DFT-r2SCAN predicts that orthorhombic inverse perovskite Ca3SiO (No. 62) has a CV at 50 K of 23.0 J/(mol K), a CV at 100 K of 62.0 J/(mol K), a CV at 200 K of 99.5 J/(mol K), a CV at 298 K of 112.0 J/(mol K), a CV at 600 K of 121.5 J/(mol K) and a CV at 1000 K of 123.5 J/(mol K). DFT-r2SCAN gives Sr2Al2SiO7 (No. 4) a CV at 50 K of 31 J/(mol K), a CV at 100 K of 86 J/(mol K), a CV at 200 K of 162 J/(mol K), a CV at 298 K of 208 J/(mol K), a CV at 600 K of 266 J/(mol K) and a CV at 1000 K of 287 J/(mol K). r²SCAN+U gives CrRhGeO6 (No. 102) a CV at 50 K of 9.0 J/(mol K), a CV at 100 K of 43.2 J/(mol K), a CV at 200 K of 113.4 J/(mol K), a CV at 298 K of 156.6 J/(mol K), a CV at 600 K of 203.4 J/(mol K) and a CV at 1000 K of 216.0 J/(mol K). DFT-r2SCAN gives LiSr3RuO6 (R-3c) a CV at 50 K of 37 J/(mol K), a CV at 100 K of 107 J/(mol K), a CV at 200 K of 189 J/(mol K), a CV at 298 K of 227 J/(mol K), a CV at 600 K of 261 J/(mol K) and a CV at 1000 K of 270 J/(mol K). DFT-r2SCAN predicts that RuGa2 (Fddd) has a CV at 50 K of 15.9 J/(mol K), a CV at 100 K of 44.1 J/(mol K), a CV at 200 K of 64.5 J/(mol K), a CV at 298 K of 69.9 J/(mol K), a CV at 600 K of 73.5 J/(mol K) and a CV at 1000 K of 74.4 J/(mol K). Experiment gives it a heat capacity of 72.15 J/(mol K) (polycrystal, 300 K, laser flash). r²SCAN+rVV10 gives ordered InTe0.5S2.5 (No. 1) a CV at 50 K of 33.6 J/(mol K), a CV at 100 K of 58.4 J/(mol K), a CV at 200 K of 83.2 J/(mol K), a CV at 298 K of 91.6 J/(mol K), a CV at 600 K of 97.6 J/(mol K) and a CV at 1000 K of 98.8 J/(mol K). DFT-r2SCAN predicts that antiperovskite Ce3AlC has a CV at 50 K of 51.0 J/(mol K), a CV at 100 K of 86.5 J/(mol K), a CV at 200 K of 111.0 J/(mol K), a CV at 298 K of 118.0 J/(mol K), a CV at 600 K of 123.0 J/(mol K) and a CV at 1000 K of 124.0 J/(mol K). r²SCAN+rVV10 predicts that chalcopyrite-ordered In0.5Ga0.5As has a CV at 50 K of 16.0 J/(mol K), a CV at 100 K of 31.6 J/(mol K), a CV at 200 K of 43.6 J/(mol K), a CV at 298 K of 46.8 J/(mol K), a CV at 600 K of 49.2 J/(mol K) and a CV at 1000 K of 49.6 J/(mol K).